DFT results

Ag6Ga8Sn [#148] was studied in r2SCAN, where its product of resistivity and electron mean free path along the least favourable axis equals 21.3 ×10⁻¹⁶ Ω m². Within r2SCAN, C4LaY [#12] is found to have an EFG Vzz (La) of -16.9 ×10²¹ V/m², a La quadrupolar asymmetry parameter ηQ of 0.37, a La NQCC (absolute value) of 84.1 MHz, a highest La NQR frequency of 17.8 MHz, an EFG Vzz (Y) of -13.1 ×10²¹ V/m² and an Y quadrupolar asymmetry parameter ηQ of 0.12. AgMn4S8 [#216] was studied in r2SCAN, where its EFG Vzz (Ag) equals 0.00 ×10²¹ V/m², its EFG Vzz (Mn) equals -0.92 ×10²¹ V/m², its Mn quadrupolar asymmetry parameter ηQ equals 0.00, its Mn NQCC (absolute value) equals 7.36 MHz and its highest Mn NQR frequency equals 2.21 MHz. NaAgZnSnS4 [I-4] was studied in MACE-MPA-0 (machine-learned potential), where its heat of formation equals -0.59 eV/atom. Within r2SCAN, AgAl2Ni [#123] is found to have an average atomic basin volume of nickel from Bader analysis of 19.3 Å3, an average atomic basin volume of silver from Bader analysis of 20.1 Å3 and an average atomic basin volume of aluminum from Bader analysis of 8.1 Å3. F6Fr2Ir [#139] was studied in r2SCAN, where its μ_Ir equals 0.51 μ_B. Within LDA, CSi4Sn [#44] (-1.2% biaxial strain parallel to (001)) is found to have a volume of 17.5 A^3/atom. Within r2SCAN+U+rVV10, Br6CaMnTl [#147] is found to have a hole effective mass in the ab plane of 2.0 m₀ and a mh* (∥ c) of 2.7 m₀. C8H8N2O2S4Zn [#2] was studied in r2SCAN+rVV10, where its elastic stiffness C11 equals 21.6 GPa, its elastic stiffness C12 equals 4.2 GPa, its elastic stiffness C13 equals 10.6 GPa, its elastic stiffness C22 equals 19.8 GPa, its elastic stiffness C23 equals 11.1 GPa and its elastic stiffness C33 equals 33.3 GPa. Within HSE06+D3(BJ), Si at the Al position in AlAuS2 [#72] (on 1 of 8 sublattice sites) is found to have a calculated widest band gap in the vicinity of the Fermi level of 1.482 eV and a calculated E_LUMO − E_HOMO of 0.000 eV. Within r2SCAN, CuLaZn [#187] is found to have a mean Bader effective charge QB of La of 1.37 e, a mean Bader effective charge QB of Cu of -0.77 e and a mean Bader effective charge QB of Zn of -0.60 e. Within r2SCAN, Fe5Pd7 [C2/m] is found to have a NN Fe–Fe separation of 2.55 Å, a shortest Fe–Pd bond length of 2.59 Å and a NN Pd–Pd separation of 2.71 Å. Within r2SCAN, IrSi3As2 [P1] is found to have a √⟨u²⟩ per Cartesian component for Ir at 298 K of 0.058 Å, a √⟨u²⟩ per Cartesian component for Si at 298 K of 0.070 Å and a √⟨u²⟩ per Cartesian component for As at 298 K of 0.067 Å. Cu2S5Sr2U [#12] (temp. 300 K) was studied in r2SCAN, where its median group velocity of heat-carrying phonons along the direction of highest thermal conductivity equals 1.7 km/s and its median lifetime of heat-carrying phonons along the direction of highest thermal conductivity equals 7.9 ps. Electrons in KCu3Se2 [C2/m] was studied in HSE06+SOC, where its maximum power factor per unit relaxation time (PF/τ) at 300 K equals 1.9 ×10¹⁰ W/(m K² s), its maximum power factor per unit relaxation time (PF/τ) at 600 K equals 5.4 ×10¹⁰ W/(m K² s) and its maximum power factor per unit relaxation time (PF/τ) at 900 K equals 10 ×10¹⁰ W/(m K² s). Within HSE06+SOC, positive charge carriers (holes) in CMg2 [#225] is found to have a maximum power factor per unit relaxation time (PF/τ) at 300 K of 40 ×10¹⁰ W/(m K² s), a maximum power factor per unit relaxation time (PF/τ) at 600 K of 92 ×10¹⁰ W/(m K² s) and a maximum power factor per unit relaxation time (PF/τ) at 900 K of 140 ×10¹⁰ W/(m K² s). LaSF [P4/nmm] (at 600 K) was studied in r2SCAN, where its phononic part of the thermal conductivity equals 2.3 W/m·K, its lattice thermal conductivity κ_pure of isotopically pure material equals 2.3 W/m·K, its κ_lat (grain size 100 nm) equals 2.0 W/m·K, its lattice thermal diffusivity αL equals 1.1 mm²/s, its volumetric heat capacity at constant volume equals 2.12 MJ/(m³ K) and its heat-capacity-weighted mean anharmonic linewidth relative to frequency (%) equals 4.6. Within r2SCAN, AsPZn [#24] is found to have a volume of 19.9 A^3/atom. Within r2SCAN, Fe3B2 [P4/mbm] is found to have an rms vibrational amplitude of iron in the c direction at 298 K of 0.055 Å, an rms displacement of Fe perpendicular to c at 298 K of 0.055 Å, an rms vibrational amplitude of boron in the c direction at 298 K of 0.068 Å and an rms displacement of B perpendicular to c at 298 K of 0.064 Å. Ga2IrSc8 [#12] was studied in r2SCAN, where its EFG Vzz (Ga) equals -3.26 ×10²¹ V/m², its Ga quadrupolar asymmetry parameter ηQ equals 0.85, its Ga NQCC (absolute value) equals 13.5 MHz and its highest Ga NQR frequency equals 7.52 MHz. Within r2SCAN, Mg3Al2P4 [C2/c] is found to have a bulk modulus K of 56 GPa. The (001) facet of Fe3MnV4 [#115] was studied in r2SCAN, where its surface energy γ equals 2.64 J m-2. a film of A15 W(111) on hexagonal LaCu2(0001) was studied in r2SCAN+rVV10, where its interface separation energy equals 4.76 J m-2, its minimum atom–atom distance between film and substrate equals 2.52 Å and its contact potential difference equals 0.0723 eV. CoZn8 [#139] was studied in r2SCAN, where its Co 3d projected DOS at the Fermi level (states/eV per Co atom) equals 0.66 and its Zn 3d projected DOS at the Fermi level (states/eV per Zn atom) equals 0.005. Within r2SCAN, Dy3Ni6Si2 [Im-3m] (remark: metallic, and in good metals electrons carry most of the heat) is found to have a B/G of 1.74, a P-wave velocity VP of 5.05 km/s, a shear wave velocity of 2.88 km/s, an average sound velocity of 3.20 km/s, a Debye temperature of 386 K and a minimum lattice thermal conductivity κ_min of 0.99 W/m·K. Within r2SCAN, Ge11PdTa18 [#5] is found to have a shear modulus G of 98 GPa and an E-modulus of 255 GPa. Within r2SCAN+U, F5O3V4 [#8] is found to have a hole effective mass at 13° from the a* axis of 1.2 m₀, a hole eff. mass (b direction) of 6.0 m₀ and a hole effective mass at 13 degrees from the crystallographic c direction of 17 m₀. Within r2SCAN, Cl4InK2Rb [#10] (under biaxial strain of +1.5% in the (001) plane, other dimensions fixed) is found to have a lowest ω_opt(Γ) (< 0 if imaginary) of 10.14 cm⁻¹, a direction-averaged optical dielectric constant of 2.684 and a polarization-averaged long-wavelength refractive index of 1.638. Within r2SCAN+U, BaMnO6Tc [#149] is found to have a volume of 14.3 A^3/atom. Within DD-r2SCANH, LaO3Y [#148] is found to have a calculated bandgap of 6.38 eV. Within r2SCAN, spinel CdCr2Se4 [#227] is found to have a dE_g/dP of 25.6 meV/GPa, a calculated slope of Eg versus the natural logarithm of volume of -1.88 eV, a calculated direct-gap volume deformation potential aV of 2.21 eV, a normalized volume derivative of the magnetic moment, (V/M)(dM/dV) of 0.46 and a bulk modulus −V(∂P/∂V) of 73.2 GPa. Measurements on CdCr2Se4 (Fd-3m) find a bulk modulus of 81 GPa (powder, 300 K, synchrotron XRD in helium). Within r2SCAN, InNbNiSe3 [#11] is found to have an occupied Nb 4d band centre relative to EF of -3.43 eV, a number of electrons in occupied 4p states per Se atom of 4.5 and an occupied Se 4p band centre relative to EF of -3.98 eV.